Computed values

At the r²SCAN level, amorphous SiYOxNy (Si:Y = 88:12, O:N = 86:14) (remark: a learned potential made the glass) shows a form. energy of -2.681 eV atom⁻¹.
At the HSE06 level, SrTiO3 in P21/m shows an electronic part of the relative permittivity (ε_el) of 3.18, a refraction index of 1.78, a refractive index anisotropy (Δn) of 0.070, a reflectance in the transparent region below the gap of 0.079 and an α_el of 8.21 Å³ per formula unit. Experimentally, SrTiO3 (Pm-3m) has an electronic permittivity of 6.1 (from refractive index squared) and a refractive index of 2.264 (at 2000 nm, minimum deviation in a prism). Experimentally, SrTiO3 (phase not stated) has a size of the birefringence of 0.001 (single crystal, 99% 18O-substituted, ferroelectric, approximate low-temperature maximum, zero field, rotating analyzer).
At the r²SCAN level, InNbSeS in P3m1 shows a second-order elastic constant C11 of 128 GPa, a second-order elastic constant C12 of 38.9 GPa and a second-order elastic constant C44 of 9.7 GPa.
At the r²SCAN+rVV10 level, thallium indium sulfide (TlIn7S8) in R3m, No. 160 shows a ρ_calc of 4.96 g/cc, a decomposition energy ΔE_d (compound minus competing phases) of 71 meV atom⁻¹ and a crystal binding energy relative to isolated atoms of 3.48 eV atom⁻¹.
According to r²SCAN+U, sodium thallium chromium fluoride (NaTl2CrF6) in Fm-3m, No. 225 (at T = 300 K) has a phonon thermal conductivity of 0.96 W/(m K), a lattice thermal conductivity κ_pure of isotopically pure material of 0.96 W/(m K), a polycrystalline lattice thermal conductivity (100 nm grain size) of 0.83 W/(m K), a phonon thermal diffusivity D_ph of 0.39 mm²/s, a volumetric specific heat at constant volume of 2.46 MJ/(m³ K) and a heat-capacity-weighted anharmonic phonon linewidth as a percentage of frequency of 7.6.
At the r²SCAN level, nickel germanide (NiGe4) in I4/mmm, No. 139 shows an unscreened Drude plasma energy of 7.35 eV, a lowest bare plasma energy over all polarisations of 6.76 eV, a lowest bulk plasmon energy of 17.34 eV, a localized surface plasmon resonance quality factor −ε_1/ε_2 at 633 nm of 0.33, a solar energy absorption of an opaque layer of 27 % and a luminous transmittance of a 10 nm thick film of 15 %.
At the r²SCAN level, LaSi2 on AlP(001) shows a γ_int of 0.381 J/m².
At the r²SCAN level, ordered Mg0.8Cd0.2S in I-4m2, No. 119 (remark: signs depend on the cell's orientation) shows an ionic Pockels coefficient r51 of -0.13 pm/V and an ionic Pockels coefficient r13 of -0.21 pm/V.
At the r²SCAN level, lead tin selenide (PbSnSe2) in P4/mmm, No. 123 (+1.6% (001) biaxial strain) shows a lowest q = 0 optical phonon frequency ν_opt (minus sign if imaginary) of -80.12 cm⁻¹.
At the r²SCAN level, rubidium calcium vanadium oxide (Rb2CaV2O7) in P21/c, No. 14 shows a b-axis electron effective mass of 18 m_0, a conduction-band effective mass at 3° from the a axis of 20 m_0 and a m_e* at 3° from the ab-plane normal of 36 m_0.
At the r²SCAN level, a random alloy of Hf0.938Mo0.062O2 in P21/c shows a heat of formation of -3.68 eV atom⁻¹.
According to MS0, hafnium niobium vanadium nitride (HfNb2VN4) in P3m1, No. 156 has a calculated band gap of 0.00 eV.
At the r²SCAN+rVV10 level, Dy3NTe3 in P21/c, No. 14 shows a number of electrons in occupied 5p states per Te atom of 4.6 and a DOS-weighted average of E − E_VBM over occupied Te 5p states of -2.19 eV.
According to r²SCAN shifted to the HSE06 gap, ytterbium sesquioxide in Ia-3, No. 206 has a photon energy at which the direct absorption coefficient reaches 10 μm⁻¹ of 4.69 eV, a linear absorption coefficient (direct transitions, 589 nm) of 0.00 per μm and an ideal solar cell efficiency η (thickness L = 0.5 μm, direct absorption) of 0.0 %.
According to r²SCAN, potassium thallium fluoride (K3TlF6) in P21/c, No. 14 has an average volume per atom of 18.3 Å^3/atom. Experiment gives K3TlF6 (Fd-3) a volume of 17.80 Å³/atom (diffraction).
At the r²SCAN level, TlAg(CO3)2 in R-3 shows a r²SCAN energy gap without spin-orbit interaction of 1.13 eV.
At the MACE-MPA-0 (machine-learned potential) level, Cr2Ti2C3N in R-3m, No. 166 shows a single-crystal elastic constant C44 of 83.14 GPa, a Poisson's ratio ν_H in the Hill approximation of 0.314, a longitudinal sound speed in the polycrystalline material of 8.519 km/s, an isotropic aggregate V_S of 4.439 km/s and a Debye temperature from elastic wave velocities of 712.5 K.
At the r²SCAN+U level, CrSnF4 in C2/c shows a distance between the nearest chromium and fluorine atoms of 1.99 Å and a distance between the nearest tin and fluorine atoms of 2.12 Å.
At the PET-OMat-S (machine-learned potential) level, Mn2PtSn intermetallic in F-43m, No. 216 (remark: not the ground state) shows a lowest q = 0 optical phonon frequency ν_opt (minus sign if imaginary) of 114.8 cm⁻¹.
According to r²SCAN, gold tin bismuth antimonide (Au4Sn2BiSb) in I4/mmm, No. 139 has an Au 5d PDOS at E_F (states/eV/Au atom) of 0.11, a Sn 5s PDOS at E_F (states/eV/Sn atom) of 0.066, a Sn 5p PDOS at E_F (states/eV/Sn atom) of 0.66, a Bi 6s PDOS at E_F (states/eV/Bi atom) of 0.032, a Bi 6p PDOS at E_F (states/eV/Bi atom) of 0.62 and a Sb 5s PDOS at E_F (states/eV/Sb atom) of 0.046.
According to HSE06+D3, α-Ta2C in P-3m1 has a heat of formation of -0.78 eV atom⁻¹. Measurements on it find a formation enthalpy of -202.92 kJ/mol (298 K).
At the r²SCAN+rVV10 level, the (010) surface plane of AlSI in Pca21, No. 29 shows a valence band maximum below the vacuum level of 6.61 eV.
At the r²SCAN level, lanthanum tin silicide (La6Sn2Si) in Amm2, No. 38 shows a calculated band gap of 0.00 eV.
According to TASK, the (110) surface plane of ZrNbRu2 intermetallic in Fm-3m, No. 225 (9.0-Å-thick slab) has a work function φ of 3.95 eV.
At the r²SCAN level, GeSi2O6 in C2/c, No. 15 shows a bulk elastic modulus of 25 GPa.
According to PBEsol, YB2C2 in P4/mbm, No. 127 has a net magnetic moment μ of 0.00 Bohr magnetons per atom.
According to r²SCAN, vanadium tungsten silicide (V12WSi3) in Pmmm, No. 47 has an interband ε_2 at 3 eV of 20 and an interband ε_2 at 5 eV of 10.
According to HSE06, ordered AgAl0.5Ga0.5S2 in I-4, No. 82 has a calculated band gap of 2.71 eV.
According to r²SCAN, the (100) surface plane of LiScCuAl intermetallic in F-43m, No. 216 has a surface energy γ of 1.55 J/m².
At the r²SCAN level, zirconium palladium silicide (ZrPd5Si) in P4/mmm, No. 123 shows a real dielectric function ε_1(633 nm) of 13 and an imaginary part of the dielectric function at 633 nm of 31.
According to r²SCAN, Ca2Cu3Ga6 intermetallic in R-3c, No. 167 has a bulk elastic modulus of 78 GPa.
At the r²SCAN level, NpLiAsO in P4/nmm, No. 129 shows a distance between the nearest neptunium and oxygen atoms of 2.32 Å and a distance between the nearest lithium and arsenic atoms of 2.58 Å.